DFT results

crystal; symmetry; theory; result; measured
V2AlB6; P6/mmm; r2SCAN; "ΔE_hull 27 meV atom⁻¹; cohesive energy 6.07 eV/atom; electronic DOS g(EF) 0.24 per eV per atom; γ_band 4.95 mJ/(mol K²); theoretical density 4.47 g/cm³"; -
Ti2Mn2RuIrSi2; P-4m2; r2SCAN; "ΔE_hull 103 meV atom⁻¹; cohesive energy 5.50 eV/atom; electronic DOS g(EF) 0.43 per eV per atom; γ_band 8.08 mJ/(mol K²); theoretical density 9.11 g/cm³; E_form (SOC) -0.674 eV/atom"; -
Ba2MgZn4Al3; P-4m2; r2SCAN; "ΔE_hull 35 meV atom⁻¹; cohesive energy 2.47 eV/atom; electronic DOS g(EF) 0.45 per eV per atom; γ_band 10.6 mJ/(mol K²); theoretical density 4.58 g/cm³"; -
SrRh2SnP; P4/nmm; r2SCAN; "ΔE_hull 65 meV atom⁻¹; cohesive energy 4.69 eV/atom; electronic DOS g(EF) 0.61 per eV per atom; γ_band 7.25 mJ/(mol K²); theoretical density 7.73 g/cm³; E_form (SOC) -0.828 eV/atom"; -
SrPt3As; I4mm; r2SCAN; "ΔE_hull 55 meV atom⁻¹; cohesive energy 5.10 eV/atom; electronic DOS g(EF) 0.69 per eV per atom; γ_band 8.15 mJ/(mol K²); theoretical density 12.9 g/cm³; E_form (SOC) -0.723 eV/atom"; -
Fe6IrGa; R-3m; r2SCAN; "ΔE_hull 28 meV atom⁻¹; cohesive energy 4.87 eV/atom; electronic DOS g(EF) 0.49 per eV per atom; γ_band 9.20 mJ/(mol K²); theoretical density 9.91 g/cm³; E_form (SOC) -0.120 eV/atom"; -
Ba3SnAs3; Pnma; r2SCAN+rVV10; "ΔE_hull 24 meV atom⁻¹; cohesive energy 3.92 eV/atom; electronic DOS g(EF) 0.07 per eV per atom; γ_band 1.12 mJ/(mol K²); theoretical density 5.34 g/cm³; E_form (SOC) -1.155 eV/atom"; -
VPd5Au6; Cmmm; r2SCAN; "ΔE_hull 20 meV atom⁻¹; cohesive energy 3.95 eV/atom; electronic DOS g(EF) 0.45 per eV per atom; γ_band 12.7 mJ/(mol K²); theoretical density 15.13 g/cm³; E_form (SOC) -0.154 eV/atom"; -
Mg3Pt4Ge4; Immm; r2SCAN; "ΔE_hull 67 meV atom⁻¹; cohesive energy 4.52 eV/atom; electronic DOS g(EF) 0.29 per eV per atom; γ_band 7.6 mJ/(mol K²); theoretical density 9.98 g/cm³; E_form (SOC) -0.551 eV/atom"; -
Ba2MgZn3Ga4; P-4m2; r2SCAN; "ΔE_hull 51 meV atom⁻¹; cohesive energy 2.52 eV/atom; electronic DOS g(EF) 0.43 per eV per atom; γ_band 10.1 mJ/(mol K²); theoretical density 5.63 g/cm³"; -
ScAu2Sb; P4/mmm; r2SCAN; "ΔE_hull 129 meV atom⁻¹; cohesive energy 3.88 eV/atom; electronic DOS g(EF) 0.41 per eV per atom; γ_band 3.88 mJ/(mol K²); theoretical density 11.71 g/cm³; E_form (SOC) -0.525 eV/atom"; -
CuTe; P4/nmm; r2SCAN+rVV10; "ΔE_hull 0.0 meV atom⁻¹; cohesive energy 3.39 eV/atom; electronic DOS g(EF) 0.51 per eV per atom; γ_band 2.38 mJ/(mol K²); theoretical density 7.00 g/cm³; E_form (SOC) -0.070 eV/atom"; "CuTe (Pmmn): cohesive energy 578 kJ/mol (heats of formation), formation enthalpy -23.6 kJ/mol (powder, 298 K, emf); CuTe (orthorhombic, Pmmn): density 7.09 g/cm³ (298 K)"
Ba2Ni2Sb2N; C2/m; r2SCAN; "ΔE_hull 9 meV atom⁻¹; cohesive energy 4.03 eV/atom; electronic DOS g(EF) 0.54 per eV per atom; γ_band 8.89 mJ/(mol K²); theoretical density 6.39 g/cm³; E_form (SOC) -0.705 eV/atom"; -
Fe3Co; P4/nmm; r2SCAN; "ΔE_hull 0.0 meV atom⁻¹; cohesive energy 4.81 eV/atom; electronic DOS g(EF) 0.38 per eV per atom; γ_band 3.56 mJ/(mol K²); theoretical density 8.17 g/cm³"; -
Fe4Rh5Cu; P4/mmm; r2SCAN; "ΔE_hull 9 meV atom⁻¹; cohesive energy 5.19 eV/atom; electronic DOS g(EF) 0.38 per eV per atom; γ_band 8.9 mJ/(mol K²); theoretical density 10.03 g/cm³"; -
Ba2In7Si; P-4m2; r2SCAN; "ΔE_hull 64 meV atom⁻¹; cohesive energy 2.97 eV/atom; electronic DOS g(EF) 0.24 per eV per atom; γ_band 5.6 mJ/(mol K²); theoretical density 6.25 g/cm³"; -